r2SCAN+rVV10 predicts that BiIn2Ca (space group P4/mmm, No. 123) has a dNN(Ca–Bi) of 3.27 Å and a shortest In–In bond length of 3.27 Å.
r2SCAN predicts that V2NbB4 (space group Immm, No. 71) has a mean Bader atomic volume of niobium of 10.8 Å³, a mean Bader atomic volume of vanadium of 9.2 Å³ and a mean Bader atomic volume of boron of 8.7 Å³.
HSE06 predicts that a Sn_i^0 center in SnCdSe2 (space group P-1, No. 2) (24-atom host supercell) has a theoretical widest DOS gap near the Fermi level EF of 0.366 eV and a theoretical gap between the highest occupied and lowest unoccupied levels of 0.366 eV.
PBEsol ΔSCF, scaled to measurement predicts that LaOI (lanthanum oxyiodide) (space group P4/nmm, No. 129) has an estimated lowest 4f→5d absorption energy of Ce³⁺ of 3.31 eV.
HSE06 predicts that the F_i-La_Hf complex in m-hafnium oxide (remark: the host may rearrange around La_Hf–F_i(0)) has a (2-/0) defect level above the top of the valence band of 1.94 eV and a (2-/0) defect level below the bottom of the conduction band of 3.75 eV.
r2SCAN gives YAuZn11 (space group C2/m) a wavelength at the reflectance minimum of 580 nm and a dip reflectance of 62 %.
r2SCAN+rVV10 with HSE06 band edges predicts that CaF2(111) (Fm-3m) contacted by Nb3Se4(10-10) (P63/m) (remark: this method failed a lab check: a barrier's change between two metals on one substrate) has an n-type SBH of 2.49 eV and a p-type SBH of 7.00 eV.
r2SCAN and r2SCAN+rVV10 predicts that ScYSrTe4 (space group P2/m, No. 10) has an ε∞ of 7.85, an ionic contribution to the dielectric constant of 7.95, an optical refractive index of 2.80, a Δn of 0.500, a normal-incidence reflectance below the band gap of 0.224 and an αe of 39.7 Å³ per formula unit.
r2SCAN gives Cd2Ag4Ac (space group I4/mmm, No. 139) a V/N of 21.7 Å^3/atom.
r2SCAN predicts that Ir4Co5 (space group I4/mmm, No. 139) has a magnetic moment of 1.11 μ_B/atom.
r2SCAN predicts that Ti4InN5 (space group P-3m1, No. 164) has a magnetic moment of 0.00 μ_B/atom.
r2SCAN with HSE06 band edges predicts that Li on Mg's site in rutile MgF2 (space group P42/mnm) (remark: further charges may be stable) has a ZPL position for electron capture by a center of charge 0 of 6.58 eV, a lattice reorganization energy λ (e⁻ capture, initial q = 0) of 2.07 eV, a mean phonon energy Eph for capture of an electron by the 0 charge state of 52 meV, a lower-bound estimate of the Huang–Rhys parameter S for electron trapping in charge state 0 of 39.8, a classical electron capture barrier for charge state 0 of 2.47 eV and a luminescence band maximum for radiative capture of an electron by the defect with charge 0 of 4.51 eV.
r2SCAN+rVV10 with HSE06 band edges gives CuGaSe2(110) (I-42d) on CuInS2(110) (I-42d) a valence band offset ΔEv (positive if lower in CuInS2) of 0.25 eV.
r2SCAN+U gives KMo3O14P2 (space group P21/m, No. 11) an elastic stiffness C44 of 16.5 GPa, an elastic stiffness C55 of 27.9 GPa, an elastic stiffness C66 of 8.6 GPa, an elastic stiffness C15 of -10.5 GPa, an elastic stiffness C25 of -4.6 GPa and an elastic stiffness C35 of -30.8 GPa.
HISS predicts that the (100) surface of AuMnO3 (space group P21/m, No. 11) (film thickness 13.3 Å) (remark: not the ground state) has a magnetic moment of 0.67 μ_B/atom.
r2SCAN predicts that TlBa2O7H7 (space group C2/c, No. 15) has an energy separation ΔE to the next valence band of 0.00 eV.
r2SCAN gives Cu2Cs2SSe (space group Amm2, No. 38) a lowest zone-center optical phonon frequency (negative if imaginary) of 26.27 cm⁻¹, a relative permittivity εr (electronic contribution, averaged over directions) of 3.958 and a directionally averaged long-wavelength refractive index of 1.989.
PBEsol gives BiNaK2 (space group P63/mmc, No. 194) ((0001) biaxial strain, ε = -1%) a lowest zone-center optical phonon frequency (negative if imaginary) of 32.19 cm⁻¹.
r2SCAN+rVV10 gives InGaTe (space group P3m1) a theoretical bandgap of 0.00 eV.
r2SCAN gives MgMoO4·H2O (space group P-1) an effective mass of electrons at an angle of 41° to the crystallographic c axis of 3.6 m₀, a CB effective mass me* at 28° from the a* direction of 5.7 m₀ and an effective electron mass at 45° to the ab-plane normal of 18 m₀.
PBEsol, with HSE06's band energies predicts that BeCd3S4 (space group I-42m, No. 121) has a momentum relaxation time τm for holes of 20 fs, a c-axis hole mobility (tetragonal, trigonal or hexagonal crystal) of 36 cm2/V·s, a hole mobility along the highest-mobility axis (full matrix elements) of 36 cm2/V·s, a thermopower magnitude at a hole density of 10¹⁸ cm⁻³ from the same model of 490 μV K⁻¹, a density of states effective mass m*d of holes from HSE06 bands of 1.00 m₀ and an electron mobility perpendicular to the c axis in a tetragonal, trigonal or hexagonal crystal of 330 cm2/V·s.
r2SCAN+rVV10 predicts that TaK3Po2Se2 (space group Fmm2, No. 42) has a dNN(Ta–Se) of 2.38 Å, a dNN(Ta–Po) of 2.74 Å and a dNN(K–Se) of 3.28 Å.
r2SCAN predicts that TiMoAs (space group P-62m) has a main component Vzz of the EFG tensor at Ti of -3.60 ×10²¹ V/m², an asymmetry parameter of the electric field gradient at Ti of 0.75, a size of the Ti NMR quadrupolar coupling CQ of 21.5 MHz, a max. NQR freq. (Ti) of 4.33 MHz, a main component Vzz of the EFG tensor at Mo of 3.47 ×10²¹ V/m² and an asymmetry parameter of the electric field gradient at Mo of 0.21.
r2SCAN gives AgO (silver(II) oxide) (space group P42/mmc, No. 131) a spectral extent of optical hyperbolicity of 0.01 eV and an average interband ε₂ between 800 and 2500 nm of 14.